{"formula": "CuCdGaS3", "sg": "Cm", "xc": "r2SCAN, harmonic", "ratio of the lowest phonon gap's upper edge to its lower (1 if there is no gap) by r2SCAN": 1.35, "zero-point energy by r2SCAN [meV per atom]": 37.0, "vibrational entropy at 298 K by r2SCAN [J/(mol K)]": 193.8}
{"formula": "Mn3Si4O12", "sg": "#2", "xc": "harmonic phonons (r2SCAN+U+rVV10, with PBEsol+U's Born charges)", "ratio of the lowest phonon gap's upper edge to its lower (1 if there is no gap) by r2SCAN+U": 1.03, "zero-point energy by r2SCAN+U [meV per atom]": 91.2, "vibrational entropy at 298 K by r2SCAN+U [J/(mol K)]": 277, "harmonic heat capacity at 298 K by r2SCAN+U [J/(mol K)]": 308}
{"formula": "LiMn6P4", "sg": "#187", "xc": "DFT-r2SCAN", "energy above hull [meV/atom]": 43, "cohesive energy [eV/atom]": 3.71, "states at Fermi level [per eV per atom]": 0.42, "unenhanced Sommerfeld coefficient [mJ/(mol K²)]": 10.9, "density [g/cm³]": 5.52}
{"formula": "(HNO3)(XeF2)", "sg": "Pnma", "xc": "r2SCAN+rVV10", "vibrational entropy (50 K) [J/(mol K)]": 32.0, "vibrational entropy (100 K) [J/(mol K)]": 78.4, "vibrational entropy (200 K) [J/(mol K)]": 146.4, "vibrational entropy (298 K) [J/(mol K)]": 194.4, "vibrational entropy (600 K) [J/(mol K)]": 298.4, "vibrational entropy (1000 K) [J/(mol K)]": 386.4}
{"formula": "Ti4NiGaN2", "sg": "P-6m2", "xc": "PBEsol+DMFT", "electronic heat capacity coefficient γ [mJ/(mol K²)]": 16.024}
{"formula": "tristrontium tungstate (Sr3WO6)", "sg": "#14", "xc": "DFT-r2SCAN", "vibrational entropy (50 K) [J/(mol K)]": 23, "vibrational entropy (100 K) [J/(mol K)]": 75, "vibrational entropy (200 K) [J/(mol K)]": 170, "vibrational entropy (298 K) [J/(mol K)]": 245, "vibrational entropy (600 K) [J/(mol K)]": 400, "vibrational entropy (1000 K) [J/(mol K)]": 523}
{"formula": "YBS3", "sg": "P21/c", "xc": "DFT-r2SCAN", "vibrational entropy (50 K) [J/(mol K)]": 9.5, "vibrational entropy (100 K) [J/(mol K)]": 35.5, "vibrational entropy (200 K) [J/(mol K)]": 85.0, "vibrational entropy (298 K) [J/(mol K)]": 123.0, "vibrational entropy (600 K) [J/(mol K)]": 199.5, "vibrational entropy (1000 K) [J/(mol K)]": 261.0}
{"formula": "HfNi4Au", "sg": "#216", "xc": "PBEsol+DMFT", "electronic heat capacity coefficient γ [mJ/(mol K²)]": 13.776}
{"formula": "Zr2NbRu5Si2", "sg": "#127", "xc": "DFT-r2SCAN", "energy above hull [meV/atom]": 0.0, "cohesive energy [eV/atom]": 6.59, "states at Fermi level [per eV per atom]": 0.46, "unenhanced Sommerfeld coefficient [mJ/(mol K²)]": 10.7, "density [g/cm³]": 8.99}
{"formula": "AgAsS2", "sg": "#148", "xc": "DFT-r2SCAN", "vibrational entropy (50 K) [J/(mol K)]": 26.8, "vibrational entropy (100 K) [J/(mol K)]": 61.6, "vibrational entropy (200 K) [J/(mol K)]": 113.6, "vibrational entropy (298 K) [J/(mol K)]": 149.2, "vibrational entropy (600 K) [J/(mol K)]": 216.0, "vibrational entropy (1000 K) [J/(mol K)]": 266.4, "lab value": "AgAsS2 (C2/c): standard entropy = 150.5 J/(mol K) (298.15 K, evaluated compilation)"}
{"formula": "HfSiS", "sg": "P4/nmm", "xc": "DFT-r2SCAN", "vibrational entropy (50 K) [J/(mol K)]": 4.2, "vibrational entropy (100 K) [J/(mol K)]": 18.3, "vibrational entropy (200 K) [J/(mol K)]": 49.8, "vibrational entropy (298 K) [J/(mol K)]": 74.4, "vibrational entropy (600 K) [J/(mol K)]": 123.3, "vibrational entropy (1000 K) [J/(mol K)]": 160.5}
{"formula": "BaMg2FeH8", "sg": "#164", "xc": "DFT-r2SCAN", "vibrational entropy (50 K) [J/(mol K)]": 11, "vibrational entropy (100 K) [J/(mol K)]": 40, "vibrational entropy (200 K) [J/(mol K)]": 95, "vibrational entropy (298 K) [J/(mol K)]": 143, "vibrational entropy (600 K) [J/(mol K)]": 270, "vibrational entropy (1000 K) [J/(mol K)]": 394}
{"formula": "antiperovskite Sc3InN", "sg": "#221", "xc": "DFT-r2SCAN", "vibrational entropy (50 K) [J/(mol K)]": 7.0, "vibrational entropy (100 K) [J/(mol K)]": 32.5, "vibrational entropy (200 K) [J/(mol K)]": 85.5, "vibrational entropy (298 K) [J/(mol K)]": 126.5, "vibrational entropy (600 K) [J/(mol K)]": 207.5, "vibrational entropy (1000 K) [J/(mol K)]": 269.5}
{"formula": "Ba3Sc2NbO9", "sg": "#164", "xc": "DFT-r2SCAN", "energy above hull [meV/atom]": 32, "cohesive energy [eV/atom]": 6.38, "states at Fermi level [per eV per atom]": 0.29, "unenhanced Sommerfeld coefficient [mJ/(mol K²)]": 10.3, "density [g/cm³]": 5.76}
{"formula": "Ag2HgGeTeS3", "sg": "#8", "xc": "r2SCAN+rVV10", "isochoric heat capacity (50 K) [J/(mol K)]": 84.8, "isochoric heat capacity (100 K) [J/(mol K)]": 132.8, "isochoric heat capacity (200 K) [J/(mol K)]": 174.4, "isochoric heat capacity (298 K) [J/(mol K)]": 187.2, "isochoric heat capacity (600 K) [J/(mol K)]": 196.0, "isochoric heat capacity (1000 K) [J/(mol K)]": 198.4}
{"formula": "Y4Ni3FeO12", "sg": "#2", "xc": "r2SCAN+U", "energy above hull [meV/atom]": 4, "states at Fermi level [per eV per atom]": 0.12, "unenhanced Sommerfeld coefficient [mJ/(mol K²)]": 5.8, "density [g/cm³]": 5.98}
{"formula": "MgPt2Au", "sg": "P4/mmm", "xc": "DFT-r2SCAN", "energy above hull [meV/atom]": 24, "cohesive energy [eV/atom]": 4.68, "states at Fermi level [per eV per atom]": 0.58, "unenhanced Sommerfeld coefficient [mJ/(mol K²)]": 5.44, "density [g/cm³]": 16.07, "formation energy with spin-orbit coupling [eV/atom]": -0.538}
{"formula": "KCu2VSe4", "sg": "#40", "xc": "r2SCAN, harmonic", "ratio of the lowest phonon gap's upper edge to its lower (1 if there is no gap) by r2SCAN": 1.05, "zero-point energy by r2SCAN [meV per atom]": 29.1, "vibrational entropy at 298 K by r2SCAN [J/(mol K)]": 307.2}
{"formula": "Ni4Pd3", "sg": "I4/mmm", "xc": "PBEsol+DMFT", "electronic heat capacity coefficient γ [mJ/(mol K²)]": 147.63}
{"formula": "wurtzite cadmium selenide (CdSe)", "xc": "r2SCAN+rVV10", "vibrational entropy (50 K) [J/(mol K)]": 17.4, "vibrational entropy (100 K) [J/(mol K)]": 38.2, "vibrational entropy (200 K) [J/(mol K)]": 67.6, "vibrational entropy (298 K) [J/(mol K)]": 86.4, "vibrational entropy (600 K) [J/(mol K)]": 120.6, "vibrational entropy (1000 K) [J/(mol K)]": 145.8, "lab value": "standard entropy = 86.3 J/(mol K) (α, 298.15 K, emf)"}
{"formula": "HfPtCu", "sg": "#107", "xc": "DFT-r2SCAN", "energy above hull [meV/atom]": 37, "cohesive energy [eV/atom]": 6.10, "states at Fermi level [per eV per atom]": 0.33, "unenhanced Sommerfeld coefficient [mJ/(mol K²)]": 2.31, "density [g/cm³]": 15.03, "formation energy with spin-orbit coupling [eV/atom]": -0.780}
{"formula": "YPd2P2", "sg": "#129", "xc": "DFT-r2SCAN", "energy above hull [meV/atom]": 114, "cohesive energy [eV/atom]": 4.77, "states at Fermi level [per eV per atom]": 0.28, "unenhanced Sommerfeld coefficient [mJ/(mol K²)]": 3.35, "density [g/cm³]": 7.11}
{"formula": "non-crystalline (Bi2O3)0.333(PbO)0.667", "xc": "r2SCAN+rVV10", "remark": "a learned potential made the glass; the cells have voids", "vibrational entropy at 300 K [k_B per atom]": 3.94, "zero-point energy [meV/atom]": 44.1}
{"formula": "Hf2BeGeTe", "sg": "P-6m2", "xc": "r2SCAN+rVV10, quasi-harmonic to first order, at constant pressure, with the electrons' part, if any", "heat capacity at constant pressure at 300 K by r2SCAN [J/(mol K)]": 112.0}